Calculated properties

ScHf2Cu3 (P4/mmm), on the lattice of ScHf2Rh3 by TM (remark: doubtful: the cell isn't fully relaxed) -> DOS near EF (about ±0.2 eV) 1.144 states/eV per atom
Pb3Ge5 (Amm2), +0.75% biaxial strain in the (010) plane by DFT-r2SCAN -> minimum optical phonon frequency ω_min at the Γ point (imaginary modes negative) 25.32 cm-1
Janus SnSeS by r²SCAN+rVV10 -> ab-plane effective electron mass 0.34 m_0, c-axis electron effective mass 0.67 m_0
W2Co5Rh (Amm2) by DFT-r2SCAN -> volume dependence of the magnetic moment, ∂ln m/∂ln V 2.82, inverse volume compressibility 251 GPa
Hf3S5Se (R3) by optB88-vdW -> electron effective mass m* 0.58 m_0
Li5TaO5 (C2/m), C_O center, site 2d at 0 0.5 0.5 by DFT-HSE06 (remark: further charges may be stable) -> transition level (2+/4+) above Ev 2.38 eV, transition level (2+/4+) below Ec 2.99 eV, double donor level (+/2+) above Ev 2.54 eV, double donor level (+/2+) below Ec 2.83 eV, transition level (-/+) above Ev 3.08 eV, transition level (-/+) below Ec 2.29 eV
Hf3Pd2Ga4 (C2/m) by DFT-r2SCAN -> average Hf Bader charge 1.39 e, average Pd Bader charge -1.25 e, average Ga Bader charge -0.42 e
Mg5Rh2Au (Pbam) by DFT-r2SCAN -> mean atomic volume 16.7 A^3/atom
TiNb12Al3 (Pmmm) by DFT-r2SCAN -> L* 82, CIELAB a* 0.00, yellowness (b*) 3, C* 3
La3FeInS7 (10-10) (P63), S termination above S and La by DFT-r2SCAN -> ionisation energy of the slab (vacuum level minus highest occupied level) 4.86 eV, mean in-plane tensile surface stress 1.3 N/m
Ce5CuSn3 (P63/mcm) by DFT-r2SCAN -> mean atomic volume 29.2 A^3/atom
Ta5Ge3 (I4/mcm) by DFT-r2SCAN -> rms atomic displacement of tantalum per Cartesian direction at 298 K 0.058 Å, rms atomic displacement of germanium per Cartesian direction at 298 K 0.059 Å
SrLaMn2Sn2 (P4mm) by DFT-r2SCAN -> net spin moment 0.00 Bohr magnetons per atom
SrY2AgAu2In3 (Amm2) by DFT-r2SCAN -> second-order elastic constant C44 37.1 GPa, second-order elastic constant C55 54.5 GPa, second-order elastic constant C66 45.4 GPa
CdPSeS2 (C2/m) by rVV10 (remark: without LO-TO splitting) -> highest optical phonon frequency at Γ 522 cm-1
InGa2BP4 (Pm), on the lattice of InGa2BAs4 by MACE-MPA-0 (machine-learned potential) (remark: without LO-TO splitting) -> highest optical phonon frequency at Γ 453 cm-1
Ba3AlO4 (I4/mcm) by r²SCAN, from the optical spectrum -> ωp,intra 1.56 eV
Sr3AcFe2O8 (Amm2) by r²SCAN+U shifted to the HSE06 gap -> calculated absorption onset energy minus bandgap 0.03 eV, E_onset (direct absorption, α = 10/μm) 0.99 eV, direct absorption coefficient at 589 nm 5.2 per μm, ideal solar cell efficiency η (thickness L = 0.5 μm, direct absorption) 29.9 %
GeTe (Pnma) by HSE06 + spin-orbit coupling -> intrinsic c-axis conductivity per unit relaxation time (σc/τ) at T = 300 K 0.00023 ×10¹⁸ per Ω m s, intrinsic c-axis conductivity per unit relaxation time (σc/τ) at T = 600 K 0.059 ×10¹⁸ per Ω m s, intrinsic c-axis conductivity per unit relaxation time (σc/τ) at T = 900 K 0.46 ×10¹⁸ per Ω m s
V9Mo4 (R-3m) by PET-OMat-S (machine-learned potential) (remark: without LO-TO splitting) -> highest optical phonon frequency at Γ 402 cm-1
K2PaOsO6 (Fm-3m) by DFT-r2SCAN -> net spin moment 0.00 Bohr magnetons per atom
LaYGaGe (C2) by DFT-r2SCAN -> mean atomic volume 25.5 A^3/atom
Sr2Ni4Sb3As (P-4m2) by DFT-r2SCAN -> Im ε_inter at ħω = 3 eV 6.9, Im ε_inter at ħω = 5 eV 6.9
Ra2CaPaO6 (C2/m) by DFT-r2SCAN -> average Ra Bader charge 1.62 e, average Ca Bader charge 1.57 e, average Pa Bader charge 2.87 e, average O Bader charge -1.28 e
AlInN2 (P3m1) by DFT-r2SCAN -> electron effective mass m* 0.18 m_0
tantalum hemicarbide (Ta2C) (P-31m) by DFT-HSE06 -> mean atomic volume 13.7 A^3/atom [observed: Ta2C (P-3m1): volume = 13.77 Å³/atom (293 K, diffraction)]
Mo2NiPd6 (Fmmm) by r²SCAN + spin-orbit coupling -> net spin magnetization 0.11 T
BaPdCuGa (R3m), -3% biaxial strain in the (0001) plane by AM05 (remark: doubtful) -> E(ε) − E(0) 20.40 meV/atom
Pb2CrF6 (P-1) by r²SCAN+U -> nearest-neighbour Cr–F distance 1.98 Å, nearest-neighbour Pb–F distance 2.40 Å
Ba2Ag2NiO2Se2 (I4/mmm) by DFT-r2SCAN -> calculated minimum direct band gap 0.53 eV
Sc3Ga2Al2N7 (R3m) by DFT-r2SCAN -> electron effective mass m* 0.45 m_0
1L-Sb2Te3 on a Ta (110) electrode by r²SCAN+rVV10 (remark: the sheet didn't stay whole) -> unrelaxed W_sep 3.82 J m⁻², interlayer spacing at the contact 2.21 Å, contact work function 4.90 eV, shift of the vacuum level caused by the 2D overlayer -0.460 eV